Y2FeS5 [I4/mmm] was studied in r2SCAN+rVV10, where its magnetic moment equals 0.00 μB per atom. Within r2SCAN+rVV10 and r2SCAN, ordered Mg0.5Hg0.25Cd0.25Se [I-42m] is found to have a largest longitudinal e of 0.31 C/m², a largest longitudinal d of 7.0 pC/N, a largest shear d of 12.6 pC/N, a size of hydrostatic d of 0.0 pC/N, a largest longitudinal g of 75.3 mV m/N and a largest thickness coupling k2 of 1.3 %. Within r2SCAN+rVV10, R-3m YOF(0001) on P21/c LaVO4(001) is found to have a work of separation of 0.874 J/m², a shortest distance across of 2.27 Å and an interface dipole of -0.483 eV. Within DFT (r2SCAN), BaCuZn3 [Pm-3m] is found to have a volume of 21.8 Å³ per atom. Within r2SCAN+rVV10, petzite Ag3AuTe2 is found to have a bulk modulus of 53 GPa. As measured, it has a bulk modulus of 52 GPa (cubic petzite, powder, high-pressure XRD). Within r2SCAN with HSE06 band edges, fluorine at the sulfur position in ZnGaAsS [R3m] (at the chemical potential limit most favorable to the defect) is found to have a formation energy with Fermi level in mid gap of 1.38 eV. Within r2SCAN shifted to the HSE06 gap + SOC, TlLaTeS [R-3m] is found to have a refractive index at long wavelengths of 2.92, an electronic permittivity of 8.55, a refractive index at 589 nm of 3.64, a birefringence at long wavelengths of 0.034, a birefringence at 589 nm of 0.169 and an onset of direct absorption at 1 per μm of 1.89 eV. Within SevenNet-l3i5 (machine-learned potential), U2NiZnSn2 [P-6m2] (+3% (0001) biaxial strain) is found to have an energy relative to the unstrained cell of 22.34 meV/atom and a mean in-plane stress, positive in tension of 5.894 GPa. Within DFT (PBEsol), CdHgMg4S6 [P3m1] (remark: without LO-TO splitting) is found to have a highest zone-center phonon of 389 cm⁻¹. Within r2SCAN+rVV10, AgIn5Te8 [P-42m] (temperature: 300 K) is found to have a frequency below which heat is carried (50%) of 26 cm-1 and a frequency below which heat is carried (90%) of 51 cm-1. Within DFT (r2SCAN), In3AlP4 [I-42m] (-0.8% biaxial strain in the (100) plane) (remark: without LO-TO splitting) is found to have a highest zone-center phonon of 420 cm⁻¹. YAuPb [F-43m] was studied in DFT (r2SCAN), where its states at the Fermi level equals 0.034 per eV per atom. Within DFT (PBEsol), the neutral fluorine vacancy (site 1 of 2) in LiH2AsOF6 [Imma] (cell size N_atoms = 44) (remark: doubtful: differences from other cells or methods may come from unequal k-meshes, smearings or other settings) is found to have a largest spin moment on one atom of 0.171 μB. silver hexafluoroaluminate [C2/m] was studied in r2SCAN+rVV10, where its formation energy equals -2.30 eV per atom. Within DFT (r2SCAN), Ca2RhIrSi2 [Ibam] is found to have a resistivity times mean free path along worst axis of 24.2 ×10⁻¹⁶ Ω m². Within r2SCAN+rVV10, Cs3K2AgBi2 [R-3m] is found to have an electron density of states mass of 0.17 m_e, an effective density of conduction states at 300 K of 1.8e+18 per cm³, a distance to the next conduction band of 1.00 eV, a hole mass of 1.5 m_e, a hole density of states mass of 4.3 m_e and an effective density of valence states at 300 K of 2.3e+20 per cm³. Ag5Sn [P-62m] (-1% biaxial strain in the (0001) plane) was studied in hybrid DFT (HSE06) (remark: without LO-TO splitting), where its highest zone-center phonon equals 152 cm⁻¹. titanium sesquisulfate [P-1] was studied in r2SCAN+U, where its elastic constant (C45) equals -0.1 GPa, its elastic constant (C46) equals -0.2 GPa and its elastic constant (C56) equals -8.2 GPa. Within DFT (r2SCAN), Ti2CoPd [P4/mmm] is found to have a quadrupole coupling size (Co) of 7.51 MHz, a highest NQR line (Co) of 1.61 MHz, a field gradient Vzz (Pd) of -4.76 ×10²¹ V/m², a field gradient's asymmetry (Pd) of 0.00, a quadrupole coupling size (Pd) of 76.0 MHz and a highest NQR line (Pd) of 22.8 MHz. Within DFT (r2SCAN), Ba5Sr7 [C2/m] is found to have an elastic constant (C46) of 0.0 GPa. Er(SO4)(OH) [P21/c] was studied in DFT (r2SCAN), where its electron effective mass equals 1.20 electron masses. Titanium at the aluminum position in α-silver aluminum oxide was studied in r2SCAN with HSE06 band edges (remark: further charges may be stable), where its zero phonon line (hole capture at charge 0) equals 2.13 eV, its relaxation energy (hole capture at charge 0) equals 0.40 eV, its mean phonon energy (hole capture at charge 0) equals 77 meV, its lower bound on the Huang Rhys factor (hole capture at charge 0) equals 5.1, its classical barrier to nonradiative capture (hole capture at charge 0) equals 1.89 eV and its emission peak if radiative (hole capture at charge 0) equals 1.73 eV. Within PET-OMat-S (machine-learned potential), EuOH [R-3m] is found to have a lowest optical phonon at the zone centre (negative if imaginary) of 93.65 cm⁻¹. Within DFT (r2SCAN), Ca4ZrNb3N8 [R-3m] (remark: metallic, and in good metals electrons carry most of the heat) is found to have a bulk over shear modulus of 1.35, a longitudinal sound speed of 8.53 km/s, a transverse sound speed of 5.21 km/s, a mean sound speed of 5.75 km/s, a Debye temperature of 740 K and a minimum lattice thermal conductivity of 2.0 W/(m K). HfZrSnSe6 [P3m1] was studied in MACE-MPA-0 (machine-learned potential) (remark: doubtful: it relaxed to a cell whose proportions differ from the given one's by over 8%), where its bulk modulus equals 51 GPa. Within hybrid DFT (HSE06), Ca3Sn [P63/mmc] is found to have a density of states within about 0.4 eV of the Fermi level of 0.302 states/eV per atom. Na3Ga3GeO8 [R-3m] was studied in DFT (r2SCAN), where its volume equals 10.8 Å³ per atom. F-43m CdS(110) on P21/c Pb2O3(10-1) was studied in r2SCAN+rVV10, where its work of separation equals 0.88 J/m², its shortest distance across equals 1.65 Å and its interface dipole equals -0.09 eV. a (100)-oriented NbO2I surface [Pnma] was studied in r2SCAN+D4, where its surface ionization energy equals 5.93 eV. CrAsS [P213] was studied in DFT (r2SCAN), where its field gradient Vzz (Cr) equals -0.23 ×10²¹ V/m², its field gradient's asymmetry (Cr) equals 0.00, its quadrupole coupling size (Cr) equals 0.837 MHz, its highest NQR line (Cr) equals 0.419 MHz, its field gradient Vzz (As) equals 36.7 ×10²¹ V/m² and its field gradient's asymmetry (As) equals 0.00. ordered Cs0.5K0.5LiTe [P-3m1] was studied in DFT (PBEsol), where its electron effective mass equals 0.25 electron masses. YSc4Ni5 [P4/mmm] was studied in SOGGA, where its density of states within about 0.4 eV of the Fermi level equals 0.700 states/eV per atom.